Simulation summary

| Compound | Symmetry | Case | experimental value | Method | Volume per atom [Å³/atom] |
|---|---|---|---|---|---|
| InSb-I | - | under 6 GPa pressure | InSb (F-43m) at ambient pressure: volume = 33.85 Å³/atom (diffraction) | DFT (PBE) | 32.0 |
| Na3As-type Li₃P | - | -2% equibiaxial strain in (0001) | unstrained Li3P (P63/mmc): volume = 14.63 Å³/atom (167 K, diffraction) | PBEsol+D3 | 13.5 |
| Rb₂Ge₄O₉ | C2/m | - | Rb2Ge4O9 (P-3c1): volume = 13.91 Å³/atom (295 K, diffraction) | r2SCAN meta-GGA | 14.6 |
| NbAgCuAl | P4mm | - | - | DFT (PBEsol) | 15.0 |
| AgP₈I | P1̄ | - | - | r2SCAN meta-GGA | 28.5 |
| AgInTe₂ chalcopyrite | - | - | volume = 33.02 Å³/atom (diffraction) | vdW-DF-C09 | 33.9 |
| ordered KSn₀.₅Ge₀.₅Br₃ | R3 | - | - | r2SCAN+rVV10 | 35.2 |
| Mo₂O₃ | R3̄c | - | - | HSE06 hybrid DFT | 10.2 |